First-principles data

alpha-quartz-type boron phosphate, holes in the valence band / r²SCAN+SOC / highest power factor over relaxation time (300 K): 20 ×10¹⁰ W/(m K² s)
InGa4AsN3Sb (Cm) / PET-OMAD-S (machine-learned potential) / shear modulus (Hill average): 45.77 GPa / Young's modulus (Hill average): 118.9 GPa / highest zone-centre vibration of the computed cell: 563.1 cm⁻¹ / energy of mixing from InGa4As4Sb and InGa4N4Sb in the Cm structure: 96.80 meV/atom / Poisson's ratio (Hill average): 0.299 / longitudinal speed of sound in a polycrystal: 5.039 km/s
SrBi2SnS6 (R3) / r²SCAN+rVV10 / elastic constant (C11): 76.7 GPa / elastic constant (C12): 60.8 GPa / elastic constant (C13): 46.5 GPa / elastic constant (C33): 72.0 GPa / elastic constant (C44): 22.7 GPa / elastic constant (C14): -7.0 GPa
C₁₄H₆CuN₇ (No. 20) / r²SCAN+rVV10 / electrons per atom (filled shells, H 1s): 0.6 / band centre from the valence band top (filled shells, H 1s): -5.86 eV
K2TaTe3O12 (R-3m) / r²SCAN / permittivity at 633 nm (ε1): 2.3 / permittivity at 633 nm (ε2): 0.70
lutetium germanide Lu₅Ge₃ (No. 193) / B3LYP / energy of formation: -0.80 eV per atom [measured: formation enthalpy = -745 kJ/mol (at 298 K)]
Hf-Cu-Al compound HfCuAl (No. 44) / r²SCAN / mean Bader charge (Hf): 1.34 e / mean Bader charge (Cu): -1.83 e / mean Bader charge (Al): 0.48 e
cesium silver chromium iodide Cs₂AgCrI₆ (No. 225) / r²SCAN+U+rVV10 / largest spin moment within a sphere: 3.34 μB
Li₅NCl₂ (No. 166), 300 K / r²SCAN / median free path (heat carriers): 4.0 nm / median speed (heat carriers): 3.1 km/s / median lifetime (heat carriers): 1.5 ps
Y-Ni-Cu compound Y₂Ni₂Cu₃ (No. 12) / r²SCAN / unscreened plasma energy of free electrons: 4.03 eV / least unscreened plasma energy over polarisations: 2.73 eV / lowest plasmon: 12.40 eV / plasmonic quality −ε1/ε2 at 633 nm: 0.28 / sunlight absorbed by an opaque piece: 37 % / daylight through a 10 nm film: 25 %
NaH₆TeO₆F (No. 146) / r²SCAN+rVV10 / vibrational free energy (50 K): 163 meV/atom / vibrational free energy (100 K): 161 meV/atom / vibrational free energy (200 K): 155 meV/atom / vibrational free energy (298 K): 144 meV/atom / vibrational free energy (600 K): 83 meV/atom / vibrational free energy (1000 K): -41 meV/atom
tetragonal zirconium oxide / r²SCAN / elastic constant (C11): 375 GPa / elastic constant (C12): 228 GPa / elastic constant (C13): 63.4 GPa / elastic constant (C33): 299 GPa / elastic constant (C44): 26.9 GPa / elastic constant (C66): 171 GPa